First-principles data

AgNbS3 (space group P-1) by r2SCAN+rVV10 -> formation energy relative to the convex hull 63 meV atom⁻¹, atomisation energy per atom 4.58 eV atom⁻¹, D_calc 5.19 g cm⁻³
EuPr (space group P-6m2), (10-10) surface by r²SCAN -> surface energy γ 0.71 J m-2
Nb2Si (space group I4/mcm) by r²SCAN -> D_calc 7.277 g cm⁻³, avg. NN distance rNN 2.613 Å, cell parameter a 6.180 Å, c 5.111 Å, ⟨d⟩ from the Nb site to its 15 NNs 3.032 Å
BeS1−xSex (x = 0.631) (space group F-43m), chemically disordered alloy by r²SCAN -> mean atomic volume 16.1 Å³/atom
Al2In4Ca3 (space group C2/m) by r²SCAN -> B0 40 GPa
Cu2BeGeS4 (space group Ama2) by PBEsol (remark: doubtful: it relaxed to a cell whose proportions differ from the given one's by over 8%) -> me* 0.35 m0
C10H8BCl2N2 (space group P-1) by HSE06 -> calculated bandgap 0.32 eV
AlAs0.25Sb0.75/In0.3125Al0.6875As0.375Sb0.625 on InP(001) by HSE06 + SOC -> conduction-band edge of In0.3125Al0.6875As0.375Sb0.625 above that of AlAs0.25Sb0.75 0.108 eV, valence-band edge of AlAs0.25Sb0.75 above that of In0.3125Al0.6875As0.375Sb0.625 -0.197 eV, calculated Eg(AlAs0.25Sb0.75) 1.26 eV, calculated Eg(In0.3125Al0.6875As0.375Sb0.625) 1.17 eV
TaIrCu (space group Imm2) by r²SCAN -> electric field gradient Vzz at Ta -4.74 ×10²¹ V/m², ηQ(Ta) 0.11, Ta quadrupolar coupling magnitude 364 MHz, highest-frequency Ta NQR line 77.8 MHz, electric field gradient Vzz at Cu 0.57 ×10²¹ V/m²
CuHo2SrO5 (space group Pnma) by r2SCAN+U -> mean atomic volume 13.1 Å³/atom [experiment: volume 13.27 Å³/atom (diffraction)]
W2V2TaSi10 (space group I4/mmm) by r²SCAN -> avg. Bader vol. (Ta) 13.7 Å3, avg. Bader vol. (V) 9.8 Å3, avg. Bader vol. (W) 15.1 Å3, avg. Bader vol. (Si) 13.6 Å3
Ga3InO6 (space group P-1), absolute temperature 600 K by r²SCAN -> lattice thermal conductivity (kL) 5.6 W/(m K), lattice thermal conductivity κ_pure of isotopically pure material 5.6 W/(m K), lattice thermal conductivity at a grain size of 100 nm 4.0 W/(m K), lattice thermal diffusivity 1.7 mm²/s, heat capacity at constant volume (Cv) 3.35 MJ/(m³ K), heat-capacity-weighted mean anharmonic linewidth relative to frequency (%) 3.0
Ba6Ge2NF (space group P21/c) by r2SCAN + SOC (remark: The undoped crystal's own electrons and holes change the coefficient by 10 μV/K or more up to 10¹⁸ per cm³ at 600 K and up to 10¹⁹ at 900 K, and the second set's often at heavier doping and lower temperature too. Those values hang on the gap, and on giving electrons and holes the same relaxation time. r2SCAN usually makes a gap too narrow. HSE06 gives these bands a gap of 0.78 eV) -> zero-doping Seebeck coefficient at 300 K in the third most conductive principal direction 512 μV K⁻¹, zero-doping Seebeck coefficient at 600 K in the third most conductive principal direction 276 μV K⁻¹, zero-doping Seebeck coefficient at 900 K in the third most conductive principal direction 168 μV K⁻¹
neptunium trioxide (space group I4/mcm) by r2SCAN+U -> maximum spin moment within an atomic sphere 0.95 μ_B, average spin splitting in the highest 1 eV of occupied states 0.047 eV, mean spin splitting ⟨ΔEs⟩ of the empty bands (lowest 1 eV) 0.066 eV, stabilization energy of the best altermagnetic state over the best competing magnetic state 4.4 meV per magnetic atom
BaSnP2O8 (space group P-3) by r²SCAN -> one-dimensional r.m.s. amplitude of vibration of barium atoms at 0 K 0.040 Å, one-dimensional r.m.s. amplitude of vibration of tin atoms at 0 K 0.032 Å, one-dimensional r.m.s. amplitude of vibration of phosphorus atoms at 0 K 0.040 Å, one-dimensional r.m.s. amplitude of vibration of oxygen atoms at 0 K 0.060 Å
UTl2O2S2 (space group C2/m) by r2SCAN+rVV10 -> exfoliation energy 31.7 meV/Å², E_exfol/atom 111 meV atom⁻¹, monolayer E_vac − E_VBM 5.09 eV
Ti2CdMgO6 (space group R3) by r2SCAN shifted to the HSE06 gap -> direct-transition absorption onset at α = 1 × 10⁴ cm⁻¹ 5.02 eV, calculated absorption onset energy minus bandgap 0.18 eV, direct-transition absorption onset at α = 10 × 10⁴ cm⁻¹ 5.17 eV, α at 589 nm (direct transitions only) 0.00 per μm, ideal PCE at 0.5 μm absorber thickness (direct transitions only) 0.0 %
Sn2AgBa (space group Cmcm) by r²SCAN -> total DOS at the Fermi energy calculated with SOC 0.35 per eV per atom
RuOF (space group P41212) by r²SCAN -> avg. Bader vol. (Ru) 12.4 Å3, avg. Bader vol. (O) 10.9 Å3, avg. Bader vol. (F) 10.7 Å3
CaPbAc2O6 (space group P21/c) by HSE06 -> calculated bandgap 3.82 eV
YMgTl (space group P-62m), electrons by HSE06 + SOC -> peak relaxation-time-normalized power factor at 300 K 4.5 ×10¹⁰ W/(m K² s), peak relaxation-time-normalized power factor at 600 K 17 ×10¹⁰ W/(m K² s), peak relaxation-time-normalized power factor at 900 K 26 ×10¹⁰ W/(m K² s)
Na2H2ClF3 (space group Pm) by r²SCAN -> calculated bandgap 5.60 eV
InSnVF6 (space group P1) by r2SCAN+U+rVV10 and HSE06 -> highest polar LO phonon frequency 605 cm^-1
Al5Ni4Ti (space group P4/mmm) by PET-OMat-S (machine-learned potential) -> G_VRH 75.04 GPa, Hill-averaged Young's modulus 191.9 GPa, elastic stiffness constant C11 201.8 GPa, elastic stiffness constant C12 106.3 GPa, elastic stiffness constant C13 122.8 GPa, elastic stiffness constant C33 193.7 GPa